Simulation summary

rhombohedral Ba2MgC6O6N6 [R-3] was studied in DFT (r2SCAN), where its bulk modulus B_0 equals 72 GPa.

P3121 IrGe4(10-10) on C2221 Y3TaO7(110) was studied in r2SCAN+rVV10 (remark: this method failed a lab check: work of separation), where its ideal work of separation (W_sep) equals 1.46 J/m2.

Within r2SCAN+U+rVV10, monoclinic MnSnVO6 [P2_1/c] is found to have an atomic volume of 10.6 Å³/atom.

tetragonal Ag9Cu [P4/m] ((100) biaxial strain, ε = -1.5%) was studied in PET-OMAD-S (machine-learned potential), where its atomic volume equals 15.9 Å³/atom.

The point defect Hg_Cu (site 2 of 2) in monoclinic Cu2I3 [Cc] (substitution level 1/12) was studied in PBEsol+D3(BJ), where its mean density of states in a window of roughly ±0.4 eV centred on E_F equals 0.863 states/eV per atom.

Within r2SCAN+rVV10, the (201) surface of Cs2Si2Te5 [P213] (remark: perhaps lowered by a distortion) is found to have a specific surface energy of 0.24 J/m2.

Within r2SCAN+rVV10, C12H8N2O9P2VZn2 [P-1] is found to have an effective electron mass along a direction 13° from [010] of 3.0 m_e and an effective mass of electrons at an angle of 22° to the normal of the (100) plane of 8.8 m_e.

Within CAM-B3LYP, orthorhombic Ba3Tb2P4S16 [Pbcn] (r²SCAN-relaxed geometry) (remark: 4f levels left out) is found to have a computed band-gap energy of 6.31 eV.

Y2ScIn2 [P4/mbm] was studied in DFT (r2SCAN), where its orbital-resolved DOS at E_F for Y 4d (eV⁻¹ per Y atom) equals 0.88, its orbital-resolved DOS at E_F for Sc 3d (eV⁻¹ per Sc atom) equals 0.93, its orbital-resolved DOS at E_F for In 5s (eV⁻¹ per In atom) equals 0.004 and its orbital-resolved DOS at E_F for In 5p (eV⁻¹ per In atom) equals 0.26.

Pt3Zn [Fmmm] was studied in hybrid DFT (HSE06), where its atomic volume equals 14.9 Å³/atom. In the lab, Pt3Zn (Pm-3m) shows a volume of 14.75 Å³/atom (diffraction).

Within r2SCAN+rVV10, triclinic C11H12ClN3O [P-1] is found to have a convex hull distance ΔE_hull of 171 meV per atom, a cohesive energy per atom of 4.89 eV per atom and a density of 1.53 g/cm^3.

Within DFT (r2SCAN), tetragonal Ag2GaAlS4 [I-4] is found to have an Al–S nearest-neighbor distance of 2.26 Å, a Ga–S nearest-neighbor distance of 2.28 Å and an Ag–S nearest-neighbor distance of 2.56 Å.